Computed values

crystal; symmetry; system; method; result; experiment
Sc3Y7Ge6; P-62m; -; DFT (PBE); ΔH_f -0.8 eV per atom; -
Zn2BaLi2O4; C2/m; -; DFT (r2SCAN); ΔH_f -2.0 eV per atom; -
rutile ruthenium(IV) oxide; -; under biaxial strain of +3% in the (001) plane; PW91; calculated VBM–CBM gap 0.0 eV; unstrained RuO2 (rutile, P42/mnm): band gap = 0 eV (metallic, no gap)
potassium dichloroiodate(I) (KICl2); Pa-3; -; r2SCAN+rVV10; volume per atom 32 A^3/atom; KICl2 (P21/c): volume = 33.47 Å³/atom (diffraction)
211 MAX phase AlTi2C; -; -; DFT (r2SCAN); "lowest principal value of ρ_e-ph at room temperature from the r2SCAN functional 8.45 μΩ-cm; maximum-to-minimum directional resistivity ratio from the r²SCAN functional 3.92; ρ_ph(77 K) from Ziman's formula with r2SCAN 0.66 μΩ-cm; temperature coefficient of resistivity (TCR) due to electron-phonon scattering at room temperature, calculated with r2SCAN 0.449 % per K; Drude scattering time τ at room temperature 27.8 fs; ħω_p (r²SCAN) 3.95 eV"; -
HfSnS4; P2/m; sheet, 2 layers; rev-vdW-DF2; energy of cleavage 0.3 J/m²; -
wurtzite AlN; P63mc; -; hybrid DFT (HSE06); calculated E_g (direct) 5.487 eV; band gap = 6.0 eV (wurtzite, 300 K)
As-doped (10^20.2 cm⁻³) ZnTe alloyed with 35% CdTe and grown at 1000 °C with an anion share of 0.15; -; -; r2SCAN; "log10 p (cm^-3) 20.20; base-10 logarithm of the compensating charge per cubic centimeter 17.46"; -
VNBr2; Imm2; -; r2SCAN+rVV10; ΔH_f -0.7 eV per atom; -
Lu2SbO3Br3; C2/m; -; hybrid DFT (HSE06); calculated VBM–CBM gap 2.8 eV; -
TlCu2Sr2; R-3m; wavelength: 555, thickness: 10; PBEsol, from the optical spectrum; free-carrier plasma frequency ω_p 4.33 eV; -
LiYbCu2P2; P-3m1; -; DFT (r2SCAN); "largest local moment 0.39 μB; magnetic polarization J 0.00 T; absolute DOS spin polarization at E_F 0.0 %; energy advantage of parallel spin alignment over the best alternative arrangement -8 meV per magnetic atom"; -